With r2SCAN, we obtain for Zn₁₀LaCa (Pmmm) a volume-specific absorption cross-section σ_abs/V of a small sphere in H₂O (400–700 nm) of 13 μm²/μm³ and a volume-specific absorption cross-section σ_abs/V of a small sphere in H₂O (700–1350 nm) of 4.9 μm²/μm³.

With r2SCAN with HSE06 band edges, we obtain for a Li-on-Sr substitution (Li_Sr) in Sr₂BaF₆ (I4/mmm) (in the growth that favours it most) (remark: further charges may be stable) a defect formation energy at mid-gap of -0.11 eV.

With r2SCAN+U, we obtain for Mo₄Y₄O₁₁ (Pbam) an electron effective mass along c of 1.5 m_0.

With r2SCAN+rVV10 with HSE06 band edges, we obtain for a Te-on-Cl antisite (Te_Cl) in GaTeCl (Pnnm) a luminescence band width at 300 K for capture of a hole by the defect with charge -1 of 0.25 eV.

With HSE06, we obtain for an O monovacancy (V_O) in BaAs₂O₆ (C2/c) (site 8f at 0.18 0.38 0.04) a (2+/0) level relative to the valence band maximum of 2.34 eV and a (2+/0) level's depth below the conduction band minimum of 2.66 eV.

Calculations on holes in BaCaMgBi2 (Cmc21) with r2SCAN+SOC (remark: The undoped crystal's own electrons and holes change the coefficient by 10 μV/K or more up to 10¹⁸ per cm³ at 300 K, up to 10¹⁹ at 600 K and up to 10²⁰ at 900 K, and the second set's often at heavier doping and lower temperature too. Those values, of which some even have their sign reversed, hang on the gap, and on giving electrons and holes the same relaxation time. r2SCAN usually makes a gap too narrow. HSE06 gives these bands a gap of 0.11 eV) yield a Seebeck coefficient at 600 K and a carrier concentration of 1e+19 cm⁻³ of 113 μV/K and a Seebeck coefficient at 600 K and a carrier concentration of 1e+20 cm⁻³ of 94 μV/K.

With r2SCAN+rVV10, we obtain for PuRbFr₂Cl₆ (Fm3̄m) a m*_DOS (electrons) of 20 m_0, a conduction band effective density of states N_c at 300 K of 2.2e+21 cm^-3, a ΔE to next CB (same spin) of 0.00 eV, a separation between E_c↑ and E_c↓ of 1.45 eV, a hole DOS mass m_dh of 22 m_0 and a valence-band effective DOS at 300 K of 2.5e+21 cm^-3.

With r2SCAN, we obtain for Au₅Mg (C2/m) an unscreened free-electron (Drude) plasma energy of 7.45 eV, a lowest bare plasma energy over all polarisations of 7.05 eV, a −ε_1/ε_2 at 633 nm of 2.1, an opaque-surface solar absorptance α_sol of 22 %, a daylight transmittance of a 10 nm film of 48 % and an energy width ΔE of the hyperbolic window of 0.00 eV.

With r2SCAN, we obtain for amorphous Co66Ta18Al16 (remark: a learned potential made the glass) a ρ of 10.035 g/cm³, an average coordination number of 12.505, an average bond length of 2.614 Å and a formation energy of -0.042 eV per atom.

Calculations on Ni₂YCaP₂ (P3̄m1) with r2SCAN yield an incompressibility of 110 GPa.

With r2SCAN, we obtain for AmCr₂NaO₈ (I4̄m2) an effective mass of electrons of 19.00 m_0.

With r2SCAN, we obtain for SnPdRh₂ (P4/mmm) a R at λ = 450 nm of 55 %, a R at λ = 550 nm of 61 %, a R at λ = 633 nm of 64 % and a R at λ = 650 nm of 64 %.

With r2SCAN+rVV10, we obtain for RbTl2UTe4 (P2/m) a largest spin magnetic moment in an atom-centered sphere of 2.12 μ_B.

Calculations on holmium scandate (HoScO₃) (Pnma) with r2SCAN (remark: 4f levels left out) yield a calculated smallest valence-to-conduction band separation at the same k-point of 5.12 eV. In the lab, HoScO3 (Pnma) shows a band gap of 5.95 eV (film, ellipsometry).

Calculations on ZnAgLiF₆ (P4₂nm) with r2SCAN yield a V/N of 12 Å3/atom.

With SG4, we obtain for K₂FrF₃ (P3̄m1) (+2.4% uniaxial strain along [0001]) a softest optical mode frequency at q = 0 (negative if unstable) of 45.99 cm^-1, an average electronic part of the relative permittivity of 2.241, a static refractive index n(0) averaged over directions of 1.497 and a n_e − n_o of -0.035.